Computed values

Crystal	Symmetry	Theory	Volume [Å³/atom]	experimental value
Cs2AgSbCl6 double perovskite	Fm-3m	r²SCAN+D4	30.3	volume 30.32 Å³/atom (213 K, diffraction)
SrCeO$_2$I	Cmcm, No. 63	r²SCAN+U	24.3	-
GdSi3N5	P212121	r2SCAN	11.4	-
KTl$_2$VO$_4$	Pmn2$_1$, No. 31	r²SCAN+rVV10	20.2	-